Calculated properties

GGA-PBEsol run on ScInAlN3 (#156) finished: cell volume per atom = 10.7 A^3/atom
GGA-PBE run on Ti3V2B4C3 (#164) finished: cell volume per atom = 9.0 A^3/atom
GGA-PBEsol run on defect chalcopyrite CdGa2Te4 (#82) finished: cell volume per atom = 31.4 A^3/atom; vs experiment: volume 31.32 Å³/atom (diffraction)
PET-OMAD-S (machine-learned potential) run on ZnSe, P = 2 GPa finished: cell volume per atom = 21.7 A^3/atom; vs experiment: ZnSe (F-43m) at ambient pressure: volume 22.76 Å³/atom (diffraction)
HSE06+D3 run on Ti2Zn (#166), spin-unpolarized finished: cell volume per atom = 15.6 A^3/atom
r²SCAN run on Sc5NiPb3 (#193) finished: cell volume per atom = 22.3 A^3/atom
r²SCAN run on BeB2C2 (#26) finished: cell volume per atom = 7.9 A^3/atom
r²SCAN run on CaTiN2 (#59), spin-unpolarized finished: cell volume per atom = 13.4 A^3/atom; vs experiment: CaTiN2 (Pmmn): volume 13.41 Å³/atom (293 K, diffraction)
r²SCAN run on UOs (#221) finished: cell volume per atom = 19.7 A^3/atom
r²SCAN run on NbRh (#123) finished: cell volume per atom = 15.6 A^3/atom; vs experiment: volume 15.38 Å³/atom (diffraction)
GGA-PBEsol run on Cs2SnBr5Cl (#107) finished: cell volume per atom = 34.5 A^3/atom
r2SCAN+rVV10 run on Cu3I2Cl (#14) finished: cell volume per atom = 24.1 A^3/atom
GGA-PBEsol run on gamma-MoC (P-6m2) finished: cell volume per atom = 10.2 A^3/atom
optB88-vdW run on fcc Ca, P = 0.5 GPa finished: cell volume per atom = 39.3 A^3/atom; vs experiment: Ca (Fm-3m) at ambient pressure: volume 43.63 Å³/atom (299 K, diffraction)
LDA run on AlBP2 (#160), [11-20] axis strained uniaxially by -1% finished: cell volume per atom = 15.6 A^3/atom
EAM (force field) run on Fe7Pd (Im-3m) finished: cell volume per atom = 12.0 A^3/atom